Simulation summary

r2SCAN+rVV10 gives AlBiS3 (P2_1/c) a Bader volume averaged over Bi sites of 25.5 Å3, a Bader volume averaged over Al sites of 5.0 Å3 and a Bader volume averaged over S sites of 29.0 Å3.

HSE gives ZnNa3F6 (C2/m) (remark: doubtful: this method may have relaxed the cell to another structure than the given one) a frequency of the lowest Γ-point optical mode (negative values denote imaginary frequencies) of 51.38 1/cm.

r²SCAN gives OsEr3 (Pnma) (remark: metallic, and in good metals electrons carry most of the heat) a ratio of bulk to shear moduli (K/G) of 2.15, a longitudinal wave velocity of 3.24 km/s, a transverse acoustic velocity of 1.74 km/s, a Debye velocity of 1.94 km/s, a Debye temp. of 196 K and a κ_min of 0.43 W/(m K).

GGA-PBEsol gives CdIn4P4Se (R3m) (+2.4% shear strain between [1-100] and [11-20]) (remark: without LO-TO splitting) an ω_max(Γ) of 323 1/cm.

TASK gives CdAg2SiS2Se2 (C2) an average electron effective mass of 0.22 m_e.

r2SCAN+rVV10 predicts that YSmGeI2 (P3m1) has an energy offset between the first and second valence bands of 0.00 eV.

r2SCAN+U gives Li6MnFe(CO3)2(PO4)2 (Pm) an average volume per atom of 10.3 Å3/atom.

mBJ predicts that YLuGe2O7 (C2) (remark: doubtful) has a hole conductivity effective mass (directional harmonic mean) of 4.164 m_e.

r²SCAN predicts that Y2GaSbO7 (Imma) (at 300 K) has a median mean free path of heat carriers of 24 nm, a median vg (heat carriers) of 3.8 km/s and a median relaxation time τ of the heat carriers of 6.5 ps.

r²SCAN gives CrPTe (P2_13) an abs(m_spin) on Cr (SOC) of 2.89 Bohr magnetons and a net μ_spin (SOC) of 3.00 μB per formula unit.

r²SCAN gives AuAg5Pd6 (Cmmm) an unscreened plasma energy of the conduction electrons of 6.16 eV, an unscreened plasma energy (minimum over polarisation directions) of 5.85 eV, a −ε1/ε2 at 633 nm of 0.44, an opaque-surface solar absorptance α_sol of 35 %, a luminous transmittance of a 10 nm thick film of 32 % and a width of the hyperbolic frequency range of 0.00 eV.

HISS gives CrCa2SbO6 (C2/m) a hole conductivity effective mass (directional harmonic mean) of 2.148 m_e and a largest local spin magnetic moment μ_spin of 2.602 Bohr magnetons. Experimentally, CrCa2SbO6 (P21/c) has an ordered moment of 2.564 μB (for Cr, 2 K, neutron powder diffraction).

TASK predicts that HgRbLiTe (F-43m) has a hole conductivity effective mass (directional harmonic mean) of 0.684 m_e and a median optical excitation energy of 4.548 eV.

r²SCAN gives Zn6Ru (Fm-3m) a NN Ru–Zn separation of 2.64 angstrom and a Zn–Zn nearest-neighbor distance of 2.64 angstrom.

r²SCAN gives Ga2Ni3Sr (P6/mmm) a formation energy of -0.39 eV/atom.

r2SCAN+rVV10 gives CsCl-type PrCd(111) grown on monoclinic Pt3Si(110) a work per unit area to separate the interface into two free surfaces of 3.94 J/m^2, a shortest film–substrate distance of 2.72 angstrom and a contact potential difference of -2.93 eV.

GW (G0W0 from r2SCAN) predicts that double perovskite calcium orthotellurate has a calculated minimum direct band gap of 6.64 eV, a Z(VBM) of 0.78, a Z(CBM) of 0.83, a calculated electronic band gap Eg with SOC included of 6.34 eV and a calculated direct band gap with SOC of 6.64 eV.

r²SCAN gives Y3Al2Ge4 (C2/m) a NN Al–Ge separation of 2.56 angstrom and a NN Y–Ge separation of 2.92 angstrom.

vdW-DF-cx gives Au2CaGeS2Se2 (C2) a hole conductivity effective mass (directional harmonic mean) of 0.645 m_e.

HSE gives Lu2MnIr4As3 (P-4m2) (remark: not the ground state) a D(E) averaged from about 0.2 eV below to about 0.2 eV above EF of 0.316 states/eV per atom, a DOS spin polarization near EF of -28.23 % and a largest local spin magnetic moment μ_spin of 3.724 Bohr magnetons.

r2SCAN+U gives La3Cu2O7 (Cmcm) a maximum atomic magnetic moment μ_max of 0.72 Bohr magnetons, a spontaneous magnetization of 0.00 T and an energy by which FM order is favored over the best competing order of -216 meV per magnetic atom.

r²SCAN gives Al6VTi (P4/mmm) an avg. Im ε_inter for λ from 800 to 2500 nm of 35.

r2SCAN + SOC gives conduction-band electrons in Ga2CuAgTe2Se2 (C2) (remark: The undoped crystal's own electrons and holes change the coefficient by 10 μV/K or more up to 10¹⁸ per cm³ at 900 K, and the second set's often at heavier doping and lower temperature too. Those values hang on the gap, and on giving electrons and holes the same relaxation time. r2SCAN usually makes a gap too narrow. HSE06 gives these bands a gap of 1.07 eV) a peak τ-scaled power factor σS²/τ at 300 K under the constraint abs(S) ≥ 100 μV K⁻¹ of 1.0 ×10¹⁰ W/(m K² s), a peak τ-scaled power factor σS²/τ at 600 K under the constraint abs(S) ≥ 100 μV K⁻¹ of 3.2 ×10¹⁰ W/(m K² s) and a peak τ-scaled power factor σS²/τ at 900 K under the constraint abs(S) ≥ 100 μV K⁻¹ of 14 ×10¹⁰ W/(m K² s).

r2SCAN+rVV10 predicts that CsLi2LaI6 (R-3) has an average Bader charge of Cs of 0.85 e, an average Bader charge of Li of 0.91 e, an average Bader charge of La of 1.90 e and an average Bader charge of I of -0.76 e.